First-principles data

HfSnSe2Te2 (space group P-3m1)
functional: HSE06+D3(BJ)
atomic volume: 26.3 Å^3/atom

A15 V3Au (space group Pm-3n)
functional: PBEsol
atomic volume: 13.9 Å^3/atom
lab value: V3Au (Pm-3m): volume = 15.57 Å³/atom (diffraction)

orthorhombic Nd3Pd6Sb5 (space group Pmmn, no. 59)
functional: r²SCAN
atomic volume: 21.8 Å^3/atom

8H-SZn, at 3 GPa
functional: PBEsol
atomic volume: 18.6 Å^3/atom
lab value: SZn (8-layer polytype, P63mc) at ambient pressure: volume = 19.71 Å³/atom (diffraction)

PuRuB4 (space group Cmmm), +3% uniaxial strain along [010]
functional: r²SCAN
remark: not the ground state
atomic volume: 10.5 Å^3/atom

tetragonal GeNb2 (space group I4/mcm, no. 140)
functional: r²SCAN
atomic volume: 17.0 Å^3/atom

trigonal O8RbSe2Y (space group P-3m1, no. 164)
functional: r2SCAN+rVV10
atomic volume: 18.0 Å^3/atom

Ni5Sb (space group Cmme)
functional: r²SCAN
atomic volume: 11.9 Å^3/atom

Y2ZrNi9 (space group R-3m)
functional: r²SCAN
atomic volume: 13.7 Å^3/atom

tetragonal MoTi5 (space group P4/mmm, no. 123)
functional: AM05
atomic volume: 16.2 Å^3/atom

tetragonal Ni6Se2Si (space group I4mm, no. 107)
functional: r²SCAN
atomic volume: 12.8 Å^3/atom

YHfIrZn (space group F-43m)
functional: PBEsol
atomic volume: 18.7 Å^3/atom

rhombohedral AsBiSc2 (space group R-3m, no. 166)
functional: r²SCAN
atomic volume: 23.7 Å^3/atom

MgCr2O4 (space group Fd-3m)
functional: AM05
atomic volume: 10.2 Å^3/atom
lab value: volume = 10.33 Å³/atom (diffraction)

orthorhombic ordered InP0.6As0.4 (space group Imm2, no. 44)
functional: GFN1-xTB (tight binding)
atomic volume: 27.1 Å^3/atom

rhombohedral AuMg4Pt3 (space group R-3m, no. 166)
functional: r²SCAN
atomic volume: 16.0 Å^3/atom

tetragonal AgMgSi2Sr (space group I-4m2, no. 119)
functional: r²SCAN
atomic volume: 21.1 Å^3/atom

Sc4MgGa5 (space group P4/mmm)
functional: r²SCAN
atomic volume: 18.6 Å^3/atom

GaAlP2 (space group P-4m2), +3% uniaxial strain along [100]
functional: PBEsol+D3(BJ)
atomic volume: 20.4 Å^3/atom

orthorhombic Co2GaLa6 (space group Immm, no. 71)
functional: r²SCAN
atomic volume: 28.0 Å^3/atom

orthorhombic ordered Hg0.25Zn0.75S (space group Pmn2_1, no. 31)
functional: r2SCAN+rVV10
atomic volume: 20.7 Å^3/atom

trigonal SnTe2Zn (space group P3m1, no. 156)
functional: rVV10
atomic volume: 34.5 Å^3/atom

Mn5Fe2S8 (space group P2)
functional: r²SCAN
atomic volume: 21.3 Å^3/atom

triclinic C20H18N4 (space group P-1, no. 2)
functional: r2SCAN+rVV10
atomic volume: 9.2 Å^3/atom
lab value: volume = 9.66 Å³/atom (110 K, diffraction)

monoclinic Nb4Ni28Ta5 (space group C2/m, no. 12)
functional: r²SCAN
atomic volume: 12.0 Å^3/atom

C18H26 (space group P-1)
functional: r2SCAN+rVV10
atomic volume: 7.7 Å^3/atom
lab value: volume = 8.24 Å³/atom (100 K, diffraction)

kotulskite (PdTe) (space group P6_3/mmc, no. 194)
functional: TPSS
atomic volume: 21.7 Å^3/atom
lab value: volume = 21.17 Å³/atom (diffraction)

ZnVRhO4 (space group I4_1/amd, no. 141), randomly substituted solid solution
functional: r2SCAN+U
atomic volume: 10.8 Å^3/atom

tetragonal InP (space group P4_2/mnm, no. 136)
functional: GFN1-xTB (tight binding)
atomic volume: 28.3 Å^3/atom
lab value: InP (F-43m): volume = 25.41 Å³/atom (diffraction)

tetragonal GdO4V (space group I4_1/a, no. 88)
functional: r²SCAN
atomic volume: 12.2 Å^3/atom
lab value: GdO4V (I41/amd): volume = 13.86 Å³/atom (293 K, diffraction)

CaZrFe4Si4 (space group P4/mmm)
functional: r²SCAN
atomic volume: 15.0 Å^3/atom

tetragonal O12Pb4Ti3Zr (space group I4mm, no. 107)
functional: r²SCAN
atomic volume: 13.4 Å^3/atom